At the PET-OMat-S (machine-learned potential) level, CNTaTi [No. 156] shows a lowest optical phonon at the zone centre (negative if imaginary) of 168.7 cm⁻¹.

At the PBE level, LiH [R3m] shows a bulk modulus of 27 GPa. Measurements on LiH (Fm-3m) find a bulk modulus of 34.8 GPa (polycrystal, 298 K, isothermal, 7Li isotope, Born-Mayer fit, static compression).

At the r2SCAN+rVV10 level, Tl3SeCl [Pnma] shows a shear modulus of 5.3 GPa and a Young's modulus of 14.9 GPa.

At the r2SCAN+rVV10 level, CdNa2Se2 [No. 115] shows a density of 3.98 g/cm³ and a cohesive energy of 2.73 eV/atom.

According to PBE, NaCl-type barium sulphide (+1.6% (001) biaxial strain) has a computed band gap of 2.17 eV. As measured, unstrained BaS (rock salt, Fm-3m) has a band gap of 3.78 eV (indirect).

At the PBEsol+DMFT at 600 K level, Mn3O6Y2 [No. 12] (double counting: following, kelvin: 600) shows a magnetic ions' share of the states at the poorer edge of the gap by DMFT, taken as 0 if there is no gap or a wide band sets it of 28 % and a mean lasting moment of the Mn atoms by DMFT of 4.8 μB.

According to PET-OMAD-S (machine-learned potential), LuPd2Sn [Fm-3m] has a shear modulus (Hill average) of 31.18 GPa, a Young's modulus (Hill average) of 86.11 GPa, an elastic constant C11 of 142.8 GPa, an elastic constant C12 of 109.2 GPa, an elastic constant C44 of 47.13 GPa and a Poisson's ratio (Hill average) of 0.381.

According to r²SCAN, La5NiPb2 [No. 140] has a density of 7.52 g/cm³, a cohesive energy of 4.26 eV/atom and a states at Fermi level of 0.58 per eV per atom.

According to PBEsol, B2 MgY [No. 221] (uniaxial strain ε = +0.8% along [110]) has a volume of 26.6 Å³/atom. As measured, unstrained MgY (Pm-3m) has a volume of 27.37 Å³/atom (diffraction).

According to HSE06, O6Pb2TeZn [No. 12] has a computed least direct gap of 3.50 eV.

At the SCAN level, ClHOZr [No. 25] ((001) in-plane biaxial strain of +1.6%, no out-of-plane cell relaxation) shows a computed band gap of 0.00 eV.

At the r2SCAN+D3(BJ) level, a sheet of In2AlGaSe2Te2 [Pm] (1 layer) shows a hole mass (harmonic mean over directions) of 0.250 m_e.

At the PBEsol level, HgS [Cmc21] shows a shear modulus (Hill average) of 15.75 GPa, a Young's modulus (Hill average) of 43.44 GPa, a highest zone-centre vibration of the computed cell of 284.2 cm⁻¹, a Poisson's ratio (Hill average) of 0.379, a longitudinal speed of sound in a polycrystal of 3.266 km/s and a transverse speed of sound in a polycrystal of 1.443 km/s. Experimentally, HgS (cinnabar, P3121) has a longitudinal speed of sound of 2.4 km/s and a transverse speed of sound of 1.27 km/s.

According to r²SCAN, Na5Au12 [I-4m2] has a bulk modulus of 83 GPa.

According to r²SCAN, P_O (next to 1 Al and 2 Ga) in AlGaO3 [No. 9] (1-in-24 replacement) has a computed gap between filled and empty levels of 1.768 eV.

At the r²SCAN level, V_O^0 in Be2N2OSi [No. 36] shows an energy of a vacancy of the most electronegative element of 7.92 eV and a change of the net moment by a vacancy of 0.00 μB.